DFT-r2SCAN predicts that Ta2NbSiC4 (space group P3m1) has a DOS near EF (about ±0.2 eV) of 0.316 states/eV per atom, a Hill shear modulus of 85.67 GPa, a Young's modulus E in the Hill approximation of 226.6 GPa, a C11 of 353.6 GPa, a C12 of 131.3 GPa and a C13 of 152.5 GPa.

DFT-r2SCAN gives YMgZn2Ga2 (space group P-3m1) a principal component of the electric field gradient at the zinc site of 5.93 ×10²¹ V/m², an EFG asymmetry (Zn) of 0.00, a Zn NQCC (absolute value) of 17.5 MHz, a highest NQR transition frequency for Zn of 5.24 MHz, a principal component of the electric field gradient at the gallium site of 8.60 ×10²¹ V/m² and an EFG asymmetry (Ga) of 0.00.

MEAM (force field) gives MoPt (space group Pmma) (-1% uniaxial deformation along [100]) a strain energy of 1.681 meV atom⁻¹ and a uniaxial stress σ (positive in tension) of -3.652 GPa.

DFT-PBEsol gives Ag2Li2SrP2 (space group R-3m) a lowest zone-center optical phonon frequency (negative if imaginary) of 52.85 cm-1.

DFT-HSE06 predicts that Pb2YNbO6 (space group C2/m) (+2.4% biaxial strain in the (001) plane, other dimensions held) has a theoretical smallest direct gap of 3.368 eV and an average of the two in-plane principal stresses (tension taken as positive) of 7.112 GPa.

DFT-r2SCAN predicts that ZnIn5 (space group P-6m2) has an ε2^inter(0.5 eV) of 265, an ε2^inter(0.75 eV) of 94, an ε2^inter(1 eV) of 46, an ε2^inter(1.25 eV) of 45, an ε2^inter(1.5 eV) of 28 and an ε2^inter(2 eV) of 10.

In experiments on TiIrGe (Pnma), the band gap is 0 eV (a metal, no gap). r2SCAN+DMFT at 600 K with a fixed double counting, paramagnetic predicts that TiIrGe (space group Ima2) has a gap in the paramagnetic DMFT spectral function of 0.0 eV, a DMFT mass enhancement of 1.18, an equal-time local moment from DMFT of 1.627 Bohr magnetons and a local magnetic moment at long times in dynamical mean-field theory of 0.33 Bohr magnetons.

GW (G0W0@r2SCAN) predicts that Mg3SeS2 (space group Cc) has a theoretical VBM–CBM gap of 5.08 eV.